Computed values

Formula	Symmetry	Case	Method	Remark	Result	experiment
ordered Hf0.5Zr0.5O2	Pc, #7	complex of a substitutional yttrium impurity at the zirconium site and a substitutional lanthanum impurity at the hafnium site, atomically ordered alloy	HSE	-	binding energy (positive if they attract) (Fermi level at mid-gap) -0.09 eV; binding energy (positive if they attract) (Fermi level at the conduction band's bottom) -0.09 eV; binding energy (positive if they attract) (between neutral defects) 0.73 eV	-
amorphous Si82Al11B7 oxynitride with 80% N	-	-	r2SCAN+rVV10	a learned potential made the glass	density 2.908 g/cm³; Young's modulus 218.336 GPa; mean coordination of the cations 3.931; mean bond length 1.725 Å; formation energy -1.401 eV/atom	-
Au1 S3 Tl1 U1	Cmcm, #63	-	r2SCAN+rVV10	-	mean Bader basin volume (Tl) 28.2 Å³; mean Bader basin volume (Au) 22.8 Å³; mean Bader basin volume (U) 19.4 Å³; mean Bader basin volume (S) 26.1 Å³	-
MgAg5	P-62m	-	OFR2	-	volume 16.9 Å³ per atom	-
N1 O2 Ra1 Ta1	P4/mmm, #123	-	r2SCAN+rVV10	-	density 10.64 g/cm³; energy above competing phases 54 meV/atom; cohesive energy 6.64 eV/atom	-
ordered Mg2Sn0.5Ge0.5O4	F-43m, #216	-	GGA-PBEsol	-	shear modulus (Hill average) 78.32 GPa; Young's modulus (Hill average) 201.2 GPa; elastic constant C11 230.3 GPa; elastic constant C12 118.0 GPa; elastic constant C44 97.91 GPa	-
lithium orthoniobate	P2/c, #13	substitutional nitrogen impurity at the oxygen site, Wyckoff position 4g (0.27, 0.39, 0.5), chemical potential limit giving the lowest defect formation energy	r2SCAN with HSE06 band edges	further charges may be stable	formation energy with Fermi level in mid gap 1.71 eV	-
ordered ZnSn0.5Si0.5N2	I-4, #82	-	r²SCAN	-	largest Pockels coefficient 0.80 pm/V; largest n3r 10.9 pm/V; largest n3r over the permittivity along the field 1.03 pm/V	-
C16H20Cl2CuN4O10	P-1, #2	-	r2SCAN+rVV10	-	energy above hull 500 meV/atom; cohesive energy 4.44 eV/atom; density 1.90 g/cm³	-
BiIrCl6	C2	-	r2SCAN + spin-orbit coupling	-	valence spin splitting 360 meV; conduction spin splitting 130 meV	-
B20 FeGe	P213	-	MS2	-	volume 12.1 Å³ per atom	volume 12.89 Å³/atom (diffraction)
Au3 Co1 Sn3	R-3, #148	-	HSE	-	volume 20.8 Å³ per atom	-
β-beryllium oxide	-	+2% uniaxial strain parallel to [110]	r²SCAN	-	lowest optical phonon at the zone centre (negative if imaginary) 192.5 cm⁻¹	-
Pt5 Sn1	C2/m, #12	-	LDA	-	density of states within about 0.4 eV of the Fermi level 0.808 states/eV per atom	-
Ga2 Ni5 Zn1	I4/mmm, #139	-	r²SCAN	-	electrons per atom (filled shells, Ni 3d) 8.9; band centre from the Fermi level (filled shells, Ni 3d) -1.93 eV; electrons per atom (filled shells, Zn 3d) 9.9; band centre from the Fermi level (filled shells, Zn 3d) -7.45 eV; electrons per atom (filled shells, Ga 4s) 1.2; band centre from the Fermi level (filled shells, Ga 4s) -7.79 eV	-
Pd5 Sb1 Zn5	P3m1, #156	spin-orbit: if heavy	Ziman's formula (on r2SCAN's electron-phonon coupling, with PBEsol's spin-orbit correction)	-	rise of the phonon-limited resistivity with temperature at 300 K in r2SCAN, with any correction for spin-orbit coupling 0.348 % per K	-
Al1.875Co0.125O3	R-3c	random alloy	HSE	-	theoretical band gap 4.82 eV	-
As4 Ge1 S8	F-43m, #216	-	r2SCAN+rVV10	-	volume 22.3 Å³ per atom	-
Co1 P1 Sr1 Zn1	P4/nmm, #129	-	r2SCAN+rVV10	-	magnetic moment 0.12 μB per atom	-
IrZn2Sb	Pmn21	-	r2SCAN+rVV10	-	volume 17.3 Å³ per atom	-
η-AuSn4	Ccce, #68	-	vdW-DF2	-	formation energy 0.02 eV per atom	AuSn4 (phase not stated): formation enthalpy -9.25 kcal/mol (298.15 K)
Co1 F9 K3 Mg2	P-3m1, #164	-	r2SCAN+U	-	quadrupole coupling size (Co) 98.7 MHz; highest NQR line (Co) 21.2 MHz	-
Pm-3m BaZrO3(110) on P63/m Ba4Ta2O9(10-10)	-	-	r2SCAN+rVV10 with HSE06 band edges	-	valence offset (film less substrate) -1.75 eV; conduction offset (film less substrate) -2.67 eV	-
CaMg2AsP	P3m1	-	r²SCAN	-	rms displacement along one axis at 0 K (Ca) 0.053 Å; rms displacement along one axis at 0 K (Mg) 0.057 Å; rms displacement along one axis at 0 K (As) 0.041 Å; rms displacement along one axis at 0 K (P) 0.051 Å	-